First-principles data

## NbInO3 [R-3, no. 148], 2D slab, 2-layer stack
HSE12 results
theoretical smallest direct gap: 2.070 eV

## In3Ru [P4_2/mnm, no. 136], (110)-plane biaxial strain: +1%
PBEsol results
theoretical smallest direct gap: 0.496 eV

## AlInP2 [P3m1, no. 156], ε_[0001] = -1.5%, uniaxial
PBEsol results
theoretical smallest direct gap: 1.538 eV
measured: In0.5Al0.5P (zincblende random alloy, F-43m): smallest direct gap 2.6 eV (film, low-temperature optical absorption)

## Si [C2/m, no. 12], (010)-plane biaxial strain: +3.6%, cell clamped out of plane
HSE06 results
theoretical smallest direct gap: 1.606 eV
hole mass (harmonic mean over directions): 0.262 m_e
energy relative to the unstrained cell: 35.59 meV/atom
mean in-plane stress, positive in tension: 7.027 GPa
measured: unstrained Si (Fd-3m): hole mass 0.537 m_e; unstrained Si (diamond, Fd-3m): smallest direct gap 3.4 eV (approximate)

## ZnCd3Mg2Te6 [C222, no. 21]
DD-RSH-CAM results
theoretical smallest direct gap: 2.474 eV

## Na2KSbO4 [I-42m, no. 121]
RS-DDH results
theoretical smallest direct gap: 6.213 eV

## BeO [P42/mnm], +2% biaxial strain in the (100) plane
DD-RSH-CAM results
theoretical smallest direct gap: 11.10 eV
median energy of the optical transitions: 18.44 eV
measured: unstrained BeO (P63mc): band gap 10.5 eV (300 K, average over anisotropy)

## TiLuNO2 [I2_12_12_1, no. 24]
HSE06 results
theoretical smallest direct gap: 2.815 eV
hole mass (harmonic mean over directions): 0.807 m_e

## Ba2CaSeO6 [Fm-3m]
HSEsol+SOC results
theoretical smallest direct gap: 4.383 eV

## γ-PbGe4O9, ε_[100] = +1.2%, uniaxial
HSEsol results
theoretical smallest direct gap: 5.312 eV

## F [Cmce]
HSE06+D3 results
theoretical smallest direct gap: 6.555 eV

## Hg4PbS4Se [R3m, no. 160]
TPSSh results
theoretical smallest direct gap: 0.673 eV